First-principles data

With r2SCAN, we obtain for Mg4Pt2AlSi [P-6m2] (remark: metallic, and in good metals electrons carry most of the heat) a ratio of bulk to shear moduli (K/G) of 1.53, a longitudinal sound velocity v_L of 5.43 km s⁻¹, a shear-wave speed c_s of 3.21 km s⁻¹, an average acoustic velocity of 3.56 km s⁻¹, a θ_D of 410 K and a glass limit of κ_lat of 0.99 W/mK. Calculations on Fe2O3(0001) [R-3c]/CdSe(0001)A [P6_3mc] with r2SCAN+rVV10 yield a work of separation per unit area of 1.11 J/m2, a shortest nearest-neighbor distance across the interface of 2.34 Å and an interfacial dipole of -0.77 eV. With HSE06, we obtain for C at the O position in melt-quenched amorphous Si-N-O (40 at.% N and 20 at.% O, balance Si) (mean value for the sites sampled) (remark: this method missed its lab check in oxides; a learned potential made the glass) a -1 → 0 charge transition level above the valence band top, atoms fixed in the relaxed structure of charge state -1 of 0.75 eV, a vertical charge transition level below the CBM, charge -1 to 0 of 4.04 eV, a -1 → -2 charge transition level above the valence band top, atoms fixed in the relaxed structure of charge state -1 of 4.26 eV, a vertical charge transition level below the CBM, charge -1 to -2 of 0.42 eV, a -2 → -1 charge transition level above the valence band top, atoms fixed in the relaxed structure of charge state -2 of 1.84 eV and a vertical charge transition level below the CBM, charge -2 to -1 of 2.84 eV. Calculations on Sr2La3NpN6 [C2/m] with r2SCAN yield an effective mass of electrons at an angle of 2° to [10−1] of 0.34 m_0, an effective mass of electrons at an angle of 3° to [101] of 0.70 m_0 and an electron effective mass along b of 3.6 m_0. With r2SCAN, we obtain for CoAuAgSn2 [P3m1] (FM spin arrangement) a magnetic moment per atom of 0.06 μB/atom. With r2SCAN+rVV10, we obtain for rucklidgeite (PbBi2Te4) an average Bader volume per Pb atom of 27.3 Å³, an average Bader volume per Bi atom of 27.5 Å³ and an average Bader volume per Te atom of 40.0 Å³. Calculations on a random alloy of Cr3.75V1.25Si3 [I4/mcm] with r2SCAN yield a ΔH_f of -0.29 eV/atom. Calculations on Ti4FeCo [P4/mmm] with r2SCAN yield a crystal density of 5.88 g/cc. Calculations on NASICON NaSn2(PO4)3 [R-3c] with r2SCAN + SOC yield a valence-band spin splitting of 0.00 meV, a valence-band spin-splitting strength α_v of 0.00 eV Å, a conduction-electron spin splitting of 0.00 meV and a spin-splitting parameter α of the conduction band of 0.00 eV Å. Calculations on Mg at the In position in CaInF5 [C2/c] (optimal growth conditions for forming the defect) with r2SCAN with HSE06 band edges (remark: further charges may be stable) yield a ΔE_f(q = 0) with the Fermi energy at the VBM of 0.26 eV and a ΔE_f(q = -1) with the Fermi energy at the VBM of 3.66 eV. Calculations on SrMgZn2Ge2 [P-3m1] (-1.6% biaxial strain in the (0001) plane) with HSE06 yield a lowest zone-center optical phonon frequency (negative if imaginary) of 54.86 cm^-1. With PBEsol+DMFT, we obtain for CrB [Cmcm] a long-time d-shell moment in the paramagnet (maximum over sites) of 0.212 Bohr magnetons, a maximum short-time (τ = 0) d-shell moment of 1.865 Bohr magnetons and a quasiparticle mass renormalization of 1.255. Calculations on Li2Mg2RhPdZn2 [P-4m2] with r2SCAN yield an EFG V_zz (Mg) of -0.36 ×10²¹ V/m², a η of the EFG at Mg of 0.79, a Mg NQCC (absolute value) of 1.73 MHz, a highest NQR transition frequency for Mg of 0.474 MHz, an EFG V_zz (Rh) of -0.71 ×10²¹ V/m² and a η of the EFG at Rh of 0.00. With r2SCAN, we obtain for Sc5Co4Pt [P4/mmm] a bare conduction-electron plasma energy E_p of 4.53 eV, a minimum principal-axis bare plasma energy ħω_p,min of 4.24 eV, a lowest plasmon frequency of 13.25 eV, a solar absorptance of an opaque sample of 48 %, a luminous transmittance of a 10 nm thick film of 28 % and a spectral extent of optical hyperbolicity of 0.00 eV. With r2SCAN+rVV10, we obtain for CsKGa2I8 [R-3] an energy above hull (E_hull) of 11 meV per atom, an E_coh of 2.62 eV/atom, a crystal density of 4.19 g/cc and a formation energy E_f calculated with spin–orbit coupling (SOC) of -0.987 eV/atom. Calculations on ordered Ta0.5Nb0.5C [Cm] (in the TaNbN2 lattice) with r2SCAN yield a density of states within about 0.2 eV of the Fermi energy of 0.593 states/eV per atom. Calculations on Tl2AgBrCl2 [Cmcm] with r2SCAN+rVV10 yield an EFG V_zz (Tl) of -9.26 ×10²¹ V/m², a η of the EFG at Tl of 0.69, an EFG V_zz (Ag) of -5.50 ×10²¹ V/m², a η of the EFG at Ag of 0.31, an EFG V_zz (Br) of 14.0 ×10²¹ V/m² and a η of the EFG at Br of 0.78. With r2SCAN+U, we obtain for PdV4O9 [P4/n] (remark: not an altermagnet) a maximum spin polarization of the current over all directions of 0.00 %, a maximum altermagnetic splitting ΔE_max of 0.00 eV and a mean altermagnetic band splitting of 0.000 eV. With r2SCAN+rVV10, we obtain for CuSnOF7 [P-1] a crystal density of 4.39 g/cc, an energy relative to competing phases of 33 meV per atom and an E_coh of 3.65 eV/atom. Calculations on YIr3Ge2 [P6/mmm] with r2SCAN yield an Y 4d projected DOS at the Fermi level (states/eV per Y atom) of 0.20, an Ir 5d projected DOS at the Fermi level (states/eV per Ir atom) of 0.25, a Ge 4s projected DOS at the Fermi level (states/eV per Ge atom) of 0.023 and a Ge 4p projected DOS at the Fermi level (states/eV per Ge atom) of 0.13. Calculations on SrCaAg4 [Imm2] with r2SCAN yield an interband part of Im ε(ω) at a photon energy of 3 eV of 3.8 and an interband part of Im ε(ω) at a photon energy of 5 eV of 3.9. Calculations on P4/mbm RbAlF4(100) on F-43m CdTe(110) with r2SCAN+rVV10 with HSE06 band edges yield an E_v(film) - E_v(substrate) of -4.84 eV and an E_c(film) - E_c(substrate) of 3.53 eV. With HSE06, we obtain for hexagonal ZnTe [P6_3mc] (at p = 1 GPa) a calculated band gap of 2.36 eV. Experimentally, ZnTe (P63mc) has a band gap of 2.3 eV (nanostructure, micro-photoluminescence of single nanowires at room temperature). With PET-OMAD-S (machine-learned potential), we obtain for CuAgZnSnS4 [I-4] a ΔH_f of -0.43 eV/atom. Calculations on WFe3Si2 [P4/mmm] (at p = 3 GPa) with SCAN+rVV10 yield an atomic volume of 10.8 Å³/atom. Calculations on V2Pd2C [R-3m] with r2SCAN yield a K_0 of 203 GPa. With r2SCAN+U, we obtain for V4O3F9 [P1] a b-axis hole effective mass of 1.5 m_0. With r2SCAN + SOC, we obtain for electrons in La2H5 [I4_1/amd] (remark: The undoped crystal's own electrons and holes change the coefficient by 10 μV/K or more up to 10²¹ per cm³ at 300 K, up to 10²¹ at 600 K and up to 10²¹ at 900 K, and the second set's often at heavier doping and lower temperature too. Those values hang on the overlap, and on giving electrons and holes the same relaxation time. r2SCAN can close a real gap. HSE06 gives these bands no gap) a peak thermoelectric power factor per relaxation time at 300 K of 1.1 ×10¹⁰ W/(m K² s), a peak thermoelectric power factor per relaxation time at 600 K of 3.0 ×10¹⁰ W/(m K² s) and a peak thermoelectric power factor per relaxation time at 900 K of 3.8 ×10¹⁰ W/(m K² s). With r2SCAN, we obtain for D03 Fe3Co [Fm-3m] an average Bader volume per Fe atom of 11.3 Å³ and an average Bader volume per Co atom of 11.9 Å³. With LDA, we obtain for a CaB4(100) slab [P4/mbm] a surface energy σ of 2.39 J/m2. Calculations on Fm-3m Xe(100) on Pnma Sb2Se3(100) with r2SCAN+rVV10 with HSE06 band edges yield an E_v(film) - E_v(substrate) of -2.60 eV and an E_c(film) - E_c(substrate) of 3.03 eV. With r2SCAN, we obtain for Zr5Si3C [P63/mcm] a ΔH_f of -0.93 eV/atom.